ZrMnFeP2 (I-4m2); r²SCAN; plasma frequency: 3.79 eV; √⟨v_F²⟩: 3.60 ×10⁵ m/s; electrical resistivity times electron MFP: 13.5 ×10⁻¹⁶ Ω m²; lowest free-carrier plasma energy: 3.37 eV; maximum plasma frequency: 4.51 eV; resistivity scaling figure of merit ρλ for the best axis: 10.8 ×10⁻¹⁶ Ω m²
Ag2HgSnTe3S (Cm), La(Hg); r²SCAN+rVV10 with HSE06 band edges; (+1/0) level relative to the valence band maximum: 0.55 eV; (+1/0) level's depth below the conduction band minimum: 0.01 eV
ε-molybdenum trioxide, -1.5% (001) biaxial strain; rev-vdW-DF2; theoretical minimum vertical band gap: 2.388 eV; vs experiment: MoO3 (orthorhombic alpha-MoO3, Pnma): smallest direct gap 3.2 eV (nanostructure, diffuse reflectance spectroscopy)
NbRuPt2 (P4/mmm); r²SCAN; elastic shear modulus: 149 GPa; Young modulus: 380 GPa; ν: 0.28; density: 16 g/cc; hydrostatic bulk modulus: 286 GPa; universal anisotropy factor A_U: 0.29
Mg0.875Zn0.125GeO3 (R-3), random substitutional alloy; r²SCAN; mean atomic volume: 9.7 Å3/atom
Ca2Pt4Ge3Bi (P-4m2); r²SCAN; mean atomic volume: 20.3 Å3/atom
I4/mmm CaO2(001)/P4_32_12 ZnP2(001) stack; r²SCAN+rVV10 with HSE06 band edges; VBO (film relative to the substrate): -1.67 eV; CBO (film relative to the substrate): 1.31 eV
BaCu2ZrS4 (I222); r²SCAN; stiffness matrix element C44: 4.0 GPa; stiffness matrix element C55: 7.6 GPa; stiffness matrix element C66: 22.8 GPa
Au2ZnSiS2Se2 (C2); HSE (remark: without LO-TO splitting); maximum zone-center phonon frequency (no LO-TO splitting): 468 cm-1
Ba2Bi2O5 (P2_1/c), Vac(Bi); HSE; (0/-1) level relative to the valence band maximum: 1.22 eV; (0/-1) level's depth below the conduction band minimum: 1.78 eV; (-1/-3) level relative to the valence band maximum: 1.31 eV; (-1/-3) level's depth below the conduction band minimum: 1.69 eV
Ti4NbPd3 (P4/mmm); r²SCAN; mean atoms-in-molecules (AIM) basin volume for Ti: 11.1 Å3; mean atoms-in-molecules (AIM) basin volume for Nb: 21.0 Å3; mean atoms-in-molecules (AIM) basin volume for Pd: 21.2 Å3
CH3KN2O (Pbca); r²SCAN+rVV10; root-mean-square displacement of hydrogen atoms along a at 298 K: 0.179 Å; √⟨u_b²⟩ of H at 298 K: 0.203 Å; rms vibrational amplitude of hydrogen in the c direction at 298 K: 0.183 Å
Ca4YZn5 (P4/mmm); r²SCAN; formation energy from the elements: -0.26 eV/atom
Rh3SiB (P2_1/m); r²SCAN; bare conduction-electron plasma energy E_p: 2.83 eV; minimum unscreened ħω_p over polarizations: 2.59 eV; position of the lowest plasmon resonance: 21.76 eV; percentage of solar radiation absorbed by an opaque slab: 45 %; daylight transmission at 10 nm thickness: 28 %; spectral width of the hyperbolic regime: 0.00 eV
Y3Ir2Zn9 (Immm); r²SCAN; ρλ product along the least favorable axis: 25.8 ×10⁻¹⁶ Ω m²
bixbyite indium oxide, +1.2% (001) biaxial strain; evGW0@PBEsol; theoretical electronic band gap: 1.72 eV; vs experiment: unstrained In2O3 (bixbyite, Ia-3): band gap 2.7 eV (indirect, from optical absorption, approximate)
IrTeCl (P3m1); rev-vdW-DF2; lowest ω_opt(Γ) (< 0 if imaginary): 146.4 cm-1; directionally averaged lattice thermal conductivity κ_L at room temperature: 10.93 W m⁻¹ K⁻¹; κ_lat ⊥ c at room temperature: 15.58 W m⁻¹ K⁻¹; κ_ph ∥ c at room temperature: 1.642 W m⁻¹ K⁻¹; orientation-averaged phonon thermal conductivity at room temperature for isotopically pure material: 11.08 W m⁻¹ K⁻¹
Cu4O(PO4)2 (P-1); r²SCAN shifted to the HSE06 gap; long-wavelength index of refraction: 1.86; electronic contribution to the dielectric constant: 3.47; n at 589 nm: 1.92; optical birefringence (λ → ∞): 0.130; Δn at 589 nm: 0.155; Abbe number (ν_d): 20
RbKNpBr6 (P-31c); r²SCAN+U; Np spin moment magnitude (with SOC): 2.84 Bohr magnetons; spin contribution to the total magnetic moment with SOC: 2.88 μB per formula unit
ScPdSi (P6_3/mmc); GGA-PBEsol; Hill shear modulus: 62.85 GPa; VRH Young's modulus: 163.0 GPa; elastic stiffness c11: 279.4 GPa; elastic stiffness c12: 122.7 GPa; elastic stiffness c13: 92.67 GPa; elastic stiffness c33: 132.4 GPa
(33-1)-oriented CdZn2S3 surface (Cc), CdZn2S3 termination above CdZn2S3, from the bulk band edges; r²SCAN; surface ionization potential (IP): 6.32 eV
Ti3VGe2C2 (P3m1); r²SCAN; 450 nm reflectance: 47 %; 550 nm reflectance: 48 %; 633 nm reflectance: 47 %; 650 nm reflectance: 48 %
(211)-oriented bcc sodium surface, Na termination above Na; r²SCAN; workfunction: 2.73 eV; vs experiment: Na (Im-3m): work function 2.75 eV
Fe2AuO (Ima2); r²SCAN; magnetization: 1.51 T; spin polarization at E_F: -64 %
BiNb6Te8 (P-3); r²SCAN; net spin moment: 0.00 Bohr magnetons per atom
InZrF5 (C2/c); r²SCAN shifted to the HSE06 gap; direct-transition absorption onset at α = 1 × 10⁴ cm⁻¹: 4.43 eV; theoretical absorption edge offset above E_g: 0.12 eV; direct-transition absorption onset at α = 10 × 10⁴ cm⁻¹: 4.98 eV; absorption coefficient at 589 nm from direct transitions: 0.00 per μm; ideal solar cell efficiency for a 0.5 μm thick absorber with direct absorption only: 0.0 %
MgVSi2O6 (C2/c), evaluated at temperature T = 300 K; r²SCAN+U; κ_L: 9.1 W m⁻¹ K⁻¹; κ_lat without phonon-isotope scattering: 9.1 W m⁻¹ K⁻¹; lattice thermal conductivity κ_L for 100 nm grains: 6.2 W m⁻¹ K⁻¹; thermal diffusivity α (lattice only): 3.7 mm²/s; C_V: 2.45 MJ/(m³ K); mode-heat-capacity-weighted average anharmonic linewidth as a percentage of frequency: 1.4
CaZn2 (P6_3/mmc), dilute limit of Sn doping; r²SCAN (remark: it replaces Zn); enthalpy of solution at saturation: 0.63 eV; misfit volume ΔV: 10.8 Å³ per solute atom
trigonal lithium potassium sulfate, holes in the valence band; HSE06 with spin–orbit coupling; Seebeck coefficient (1e+18 cm⁻³ doping, 900 K): 856 uV/K; Seebeck coefficient (1e+19 cm⁻³ doping, 900 K): 658 uV/K; Seebeck coefficient (1e+20 cm⁻³ doping, 900 K): 460 uV/K; Seebeck coefficient (1e+21 cm⁻³ doping, 900 K): 261 uV/K
Co3Al2Si3 (P-1); r²SCAN; logarithmic volume derivative of the magnetic moment: 2.75; hydrostatic bulk modulus: 163 GPa
C4H9Br2NO2Pb2 (P-1); r²SCAN shifted to the HSE06 gap with spin–orbit coupling; n (λ = 589 nm, E nearly ⊥ bc): 1.96; n (λ = 589 nm, E at 16° to b): 2.03; n at 589 nm along the indicatrix axis 18° from the crystallographic c axis: 2.09
Rb(NH3)2Cl (Ibam); r²SCAN+rVV10; EFG V_zz (Rb): -3.47 ×10²¹ V/m²; EFG asymmetry parameter η at the Rb site: 0.02; Rb quadrupolar coupling constant C_Q (absolute value): 11.2 MHz; maximum rubidium nuclear quadrupole resonance (NQR) frequency: 5.61 MHz; EFG V_zz (N): -7.47 ×10²¹ V/m²; EFG asymmetry parameter η at the N site: 0.01